AgZn2AlSe4 (I-42m), Ni substituting for Al, 1 in 5 by GGA-PBEsol (remark: doubtful: the moment doesn't fit the electron count, so bands are partly filled on this k-mesh) → calculated maximum bandgap in the neighbourhood of the Fermi energy 0.462 eV, calculated energy gap between occupied and unoccupied states 0.000 eV
AgRhGeS4 (Imma) by r²SCAN → calculated maximum bandgap in the neighbourhood of the Fermi energy 0.993 eV, calculated energy gap between occupied and unoccupied states 0.993 eV
cristobalite-like germanium(IV) selenide (I-42d, no. 122) by QSGW → calculated maximum bandgap in the neighbourhood of the Fermi energy 2.947 eV, calculated energy gap between occupied and unoccupied states 2.947 eV; vs experiment: GeSe2 (amorphous): optical gap 2.2 eV (optical absorption)
monoclinic Ag4HgGe2S7 (Cc, no. 9), Au_Ag (site 2 of 4), on 1 of 8 sublattice sites by HSE → calculated maximum bandgap in the neighbourhood of the Fermi energy 1.847 eV, calculated energy gap between occupied and unoccupied states 1.847 eV
rhombohedral ordered In0.5Al2.5N2As (R3, no. 146), neutral v_As (next to 4 Al), 48-atom supercell by rev-vdW-DF2 → calculated maximum bandgap in the neighbourhood of the Fermi energy 0.845 eV, calculated energy gap between occupied and unoccupied states 0.000 eV
cubic K2NaCoN6O12 (Fm-3, no. 202) by HSE → calculated maximum bandgap in the neighbourhood of the Fermi energy 4.423 eV, calculated energy gap between occupied and unoccupied states 4.423 eV
zinc-blende GaSb (F-43m), Ta substituting for Ga, 3.7% Ta by PBE0 (remark: doubtful: the k-mesh, or the interpolation on it, may be too coarse) → calculated maximum bandgap in the neighbourhood of the Fermi energy 1.403 eV, calculated energy gap between occupied and unoccupied states 1.403 eV; vs experiment: undoped GaSb (zincblende, F-43m): band gap 0.81 eV (4 K)
cubic copper(I) tetracyanoborate (P-43m, no. 215), Nb_Cu, on 1 of 4 sublattice sites by r²SCAN → calculated maximum bandgap in the neighbourhood of the Fermi energy 1.370 eV, calculated energy gap between occupied and unoccupied states 1.015 eV